compound, space group, case, method, remark, result, measured
ZnGa2STe2Se, P1, -, PBEsol, doubtful, average ε_∞ 9.201; static refractive index n(0) averaged over directions 3.033, -
Ac2ScCrO6, P2_1/c, -, r²SCAN+U, -, magnitude of C_Q(Cr) 0.902 MHz; frequency of the uppermost Cr NQR line 0.452 MHz; EFG tensor eigenvalue V_zz for Ac -17.0 ×10²¹ V/m²; EFG asymmetry parameter η at the Ac site 0.31, -
Pb2InNpCl8, P2/m, -, r²SCAN+rVV10, -, Np atomic magnetic moment μ(Np) 3.68 μ_B, -
I-42d MgGeP2(001) on F-43m CdS(100), -, -, r²SCAN+rVV10, -, closest approach of atoms across the junction 2.35 Å, -
SrInPuBr6, P-31c, -, r²SCAN+rVV10, -, theoretical energy band gap 1.08 eV, -
TmCd2, P6/mmm, -, r²SCAN, -, real part of the relative permittivity at 633 nm -8.1; Im(ε) at 633 nm 12, -
Sr2CrOsO6, R-3, -, r²SCAN, -, largest local moment 2.22 μ_B; saturation magnetisation μ_0M_s 0.00 T; magnetic energy difference ΔE = E_other − E_FM (lowest-energy other order) -263 meV per magnetic atom, "ordered moment 2.03 μB (for Cr, 2 K, neutron powder diffraction), saturation moment per atom 0.022 μB (polycrystal, 4.5 K, vibrating-sample magnetometry up to 35 T)"
Ir6Zn3ZrAl2, Immm, +1.5% (100) biaxial strain, r²SCAN, -, mean density of states in a window of roughly ±0.4 eV centred on E_F 0.224 states/eV per atom; E_strain 7.938 meV per atom; half-trace of the in-plane stress tensor (compression negative) 5.739 GPa, -
KYIn2I6, R3, -, BEEF-vdW, -, E_f -1.29 eV/atom, -
GeIr2O6, P-421m, -, r²SCAN, -, crystal density 9.98 g cm⁻³; atomization energy per atom 5.13 eV/atom, -
Ti2MoSi6, C222, -, r²SCAN, -, mean atomic volume 13.7 Å³/atom, -
Ga3AsSb2, P3m1, -, PET-OMAD-S (machine-learned potential), -, elastic modulus C44 25.92 GPa; Poisson's ratio (Hill) 0.266; empirically estimated Vickers hardness 4.410 GPa; polycrystalline P-wave velocity 4.080 km s⁻¹; transverse elastic wave velocity in the polycrystal 2.305 km s⁻¹; Debye temperature derived from elastic moduli 255.8 K, -